Computed values

With r²SCAN, we obtain for SrCaCdTeO6 (Cm, no. 8) (constrained to the SrCaMgTeO6 lattice) (remark: without LO-TO splitting) a top zone-centre optical mode of 824 1/cm.

With r²SCAN, we obtain for ordered Rb0.875Na0.125Si (Pa-3, no. 205) (remark: without LO-TO splitting) a top zone-centre optical mode of 489 1/cm.

Calculations on SnSi2Ge3 (Cm, no. 8) ((001) biaxial strain, ε∥ = +2%, ε⊥ = 0) with GGA-PBEsol (remark: without LO-TO splitting) yield a top zone-centre optical mode of 426 1/cm.

With MACE-MPA-0 (machine-learned potential), we obtain for CaGdIrPt (Amm2) (remark: without LO-TO splitting) a top zone-centre optical mode of 185 1/cm.

With r2SCAN+rVV10, we obtain for NaSn2Cl5 (Pnnm, no. 58) (remark: without LO-TO splitting) a top zone-centre optical mode of 266 1/cm.

Calculations on AuBrF6 (P21, no. 4) with r2SCAN+rVV10 (remark: without LO-TO splitting) yield a top zone-centre optical mode of 641 1/cm.

With r²SCAN, we obtain for ScMnPt2 (I4/mmm, no. 139) (remark: without LO-TO splitting) a top zone-centre optical mode of 272 1/cm.

With MACE-MPA-0 (machine-learned potential), we obtain for VCu3 (Pm-3m) (remark: without LO-TO splitting) a top zone-centre optical mode of 208 1/cm.

With HSE06+D3(BJ), we obtain for KrF3 (P21/c, no. 14) (remark: without LO-TO splitting) a top zone-centre optical mode of 613 1/cm.

Calculations on Li2Nb4O11 (R-3c) with HSE (remark: without LO-TO splitting) yield a top zone-centre optical mode of 888 1/cm.

With HSE, we obtain for Al4PAsSb2 (R3m, no. 160) (strained +1.2% in shear between [1-100] and [11-20]) (remark: without LO-TO splitting) a top zone-centre optical mode of 428 1/cm.

With GGA-PBEsol, we obtain for zinc-blende aluminium nitride ((001)-plane biaxial strain: +3%) (remark: without LO-TO splitting) a top zone-centre optical mode of 636 1/cm. Experiment gives AlN (F-43m) a highest zone-centre phonon of 646 cm⁻¹ (film, infrared spectroscopic ellipsometry).